DFT results

| Compound | Symmetry | Case | Theory | Remark | Result | experimental value |
|---|---|---|---|---|---|---|
| Pd15PtSn4 | P4/mmm, #123 | - | r2SCAN | - | average atomic basin volume of palladium from Bader analysis 15.8 Å3; average atomic basin volume of platinum from Bader analysis 17.5 Å3; average atomic basin volume of tin from Bader analysis 15.4 Å3 | - |
| TaMn2Si | Fm-3m, #225 | Ga_Si, 1 in 8 | PBEsol+DMFT | - | largest screened d-shell local moment in the paramagnetic phase 0.474 Bohr magnetons; largest instantaneous d-shell moment m_inst 1.876 Bohr magnetons | - |
| BaSbO2Cl | Cmcm, #63 | - | r2SCAN | - | calculated min. direct gap (incl. SOC) 3.33 eV | - |
| columbite-type MgV2O6 | Pbcn | - | r2SCAN | - | Mg a-axis RMS displacement at 298 K 0.080 Å; rms displacement of Mg along the b axis at 298 K 0.087 Å; rms vibrational amplitude of magnesium in the c direction at 298 K 0.074 Å; V a-axis RMS displacement at 298 K 0.065 Å; rms displacement of V along the b axis at 298 K 0.064 Å; rms vibrational amplitude of vanadium in the c direction at 298 K 0.063 Å | - |
| Ho3AuO6 | P-1, #2 | - | HSE06 | 4f levels left out | calculated lowest direct bandgap 3.64 eV; calculated Eg^SOC 3.54 eV; calculated min. direct gap (incl. SOC) 3.64 eV | - |
| YPd4Ga2Al | R-3m, #166 | - | r2SCAN | - | elastic stiffness C11 221 GPa; elastic stiffness C12 108 GPa; elastic stiffness C13 92.0 GPa; elastic stiffness C33 125 GPa; elastic stiffness C44 43.6 GPa; elastic stiffness C14 -4.5 GPa | - |
| Tm5Ru2 | C2/c, #15 | - | r2SCAN | - | average volume per atom 24.2 Å3/atom | - |
| amorphous SiO2/HfO2 with an oxide layer of 75% Dy and 25% Cs | - | - | r2SCAN | a learned potential made the glass | shift in threshold voltage -0.760 V; thickness increase 2.88 Å; relative energy per cation (crystalline oxide = 0) -0.507 eV | - |
| RhPt2CuAl8 | P422, #89 | Ga_Al, 1 in 16 | r2SCAN | doubtful: it includes the strain energy of another functional's geometry | substitutional energy 0.31 eV | - |
| Li6FeH8 | Fm-3m, #225 | - | r2SCAN | - | average volume per atom 7.9 Å3/atom | - |
| CuIn3P2Te2 | P-4m2 | (001) surface, ending in half a plane of Cu over Te, from the bulk band edges | r2SCAN+rVV10 | - | valence band maximum below the vacuum level 4.70 eV | - |
| Rb6Sn5I6F10 | C2/m | - | r2SCAN with spin–orbit coupling | - | magnitude of the valence-band spin splitting 0.00 meV; valence-band linear Rashba/Dresselhaus spin-splitting coefficient 0.00 eV Å; spin-splitting energy ΔE (CB) 0.00 meV; linear spin-splitting coefficient of the conduction band 0.00 eV Å | - |
| Cu3AsS4 | P-43m, #215 | Sn_As, 1 in 4 | r2SCAN | - | substitutional energy -1.30 eV | - |
| Pm-3n Mo3Si(100) on I-43d Bi4Ge3O12(100) | - | - | r2SCAN+rVV10 | this method failed a lab check: work of separation | ideal work of separation 2.25 J/m2 | - |
| BaCu4S3 | Pnma | - | r2SCAN | - | average volume per atom 18.3 Å3/atom | volume = 18.03 Å³/atom (diffraction) |
| Mg2Al | Pnma | - | EAM (force field) | doubtful: it relaxed to a cell whose proportions differ from the given one's by over 8% | G_Hill 21.68 GPa; Hill Young's modulus EH 54.73 GPa; energy per atom referenced to the C2/c structure 8.55 meV per atom; Poisson's ratio (Hill) 0.262; isotropic aggregate VP 5.861 km/s; polycrystalline shear wave velocity 3.327 km/s | - |